HSE06@PBE run on tetragonal W3MoO12 [P4, No. 75], -1% equibiaxial strain in (001) finished: computed Eg = 2.5 eV
hybrid DFT (HSE06) run on CdSnSCl2 [Cmcm] finished: computed Eg = 3.3 eV; vs observed: CdSnSCl2 (orthorhombic): band gap 2.87 eV
DFT (r2SCAN) run on CaCuP [P63/mmc] finished: computed Eg = 0.0 eV; vs observed: CaCuP (hexagonal, planar Cu-P sheets, P63/mmc): band gap 0.9 eV (film, optical transmission and reflection)
hybrid DFT (HSE06) run on orthorhombic GeBrF [Pnma, No. 62] finished: computed Eg = 3.1 eV
HSE06@PBE run on tetragonal GaAlSb2 [P-4m2, No. 115] finished: computed Eg = 1.0 eV
GW (G0W0 from PBE) run on cubic cesium iodide [Fm-3m, No. 225] finished: computed Eg = 6.2 eV; vs observed: CsI (Pm-3m): band gap 6.2 eV
GW (G0W0 from r2SCAN) run on wolframite-type scandium tantalate finished: computed Eg = 6.3 eV
DFT-PBE run on monoclinic tin(IV) selenite [P2_1/c, No. 14] finished: computed Eg = 3.0 eV
DFT (r2SCAN) run on FeSbO4 [Cmmm] finished: computed Eg = 1.6 eV
HSEsol run on sulvanite-type copper tantalum telluride finished: computed Eg = 1.8 eV
DFT-PBE run on cubic LiZn2Al [Fm-3m, No. 225] finished: computed Eg = 0.0 eV
DFT (r2SCAN) run on tetragonal Ta5Ni4As4 [I4/m, No. 87] finished: computed Eg = 0.0 eV
DFT (r2SCAN) run on rhombohedral SrHf3P4 [R-3m, No. 166] finished: computed Eg = 0.0 eV
r2SCAN+rVV10 run on trigonal erbium bromide [P-31m, No. 162] (remark: 4f levels left out) finished: computed Eg = 4.3 eV
DFT (r2SCAN) run on rhombohedral BaC6 [R-3m, No. 166] finished: computed Eg = 0.0 eV; vs observed: BaC6 (P63/mmc): band gap 0 eV (a metal, no gap)
PW91 run on B2 TaMo finished: computed Eg = 0.0 eV